DFT results

AlBa2SbO6 in No. 225 by HSE06 hybrid DFT -> calculated band-gap energy 3.27 eV
TiMn2Tl2S6 in No. 12 by HSE06 hybrid DFT -> calculated band-gap energy 0.00 eV
PdTl2F8 in No. 12 by r2SCAN meta-GGA -> calculated band-gap energy 0.60 eV
SnTl3Rb3O8 in No. 166 by HSE06 hybrid DFT -> calculated band-gap energy 2.26 eV
Y2S2Se in Immm by DD-r²SCANH -> calculated band-gap energy 3.17 eV
rutile SnO2 in P42/mnm, -3% uniaxial strain along [001] by DD-RSH-CAM -> calculated band-gap energy 4.28 eV [expt.: unstrained SnO2 (P42/mnm): optical gap = 3.63 eV (powder, diffuse reflectance)]
Ag3Mn in No. 123, under +1.2% shear between [110] and [001] by DFT (PBEsol) -> calculated band-gap energy 0.00 eV
GaSbO3 in R3m by HSE06 hybrid DFT -> calculated band-gap energy 4.09 eV
Zr3Sr4O10 in No. 61 by HSE06 hybrid DFT -> calculated band-gap energy 5.33 eV
GaBr2I in No. 12, under 2 GPa by B3LYP -> calculated band-gap energy 4.00 eV
NiY6I10 in No. 2 by r²SCAN+rVV10 -> calculated band-gap energy 0.60 eV
beta-LaSc3B4O12 by HSE06 hybrid DFT -> calculated band-gap energy 6.39 eV
rutile VO2 in P42/mnm, +1.5% shear strain between [001] and [100] by LDA+SOC -> calculated band-gap energy 0.00 eV [expt.: unstrained VO2 (P21/c): band gap = 0.6 eV]
Ti9C2O4 in P-3c1 by r2SCAN meta-GGA -> calculated band-gap energy 0.00 eV
HgSb2SeSCl2 in No. 8, -2% (100) biaxial strain by HSE06 hybrid DFT (remark: doubtful: two programs disagree under PBEsol) -> calculated band-gap energy 1.61 eV
spinel In2CdS4 by r²SCANh -> calculated band-gap energy 2.39 eV [expt.: band gap = 2.3 eV (thiospinel, powder, UV-vis/NIR diffuse reflectance)]